Calculated properties

Task: estimate the GGA-PBEsol result for cubic Mg$_{3}$InN [Pm$\bar{3}$m, No. 221].
Answer: cell volume per atom 16.5 Å3/atom

Task: estimate the r²SCAN result for Rh2CoAl [Fm-3m].
Answer: cell volume per atom 13.0 Å3/atom

Task: estimate the PBEsol0 result for rhombohedral Sr$_{4}$SnTe$_{5}$ [R$\bar{3}$m, No. 166].
Answer: cell volume per atom 35.3 Å3/atom

Q: What does r²SCAN give for monoclinic Eu$_{2}$GeS$_{4}$ [P2$_{1}$/m, No. 11]?
A: The cell volume per atom is 24.4 Å3/atom.
In the lab, Eu2GeS4 (P21/m) shows a volume of 24.56 Å³/atom (diffraction).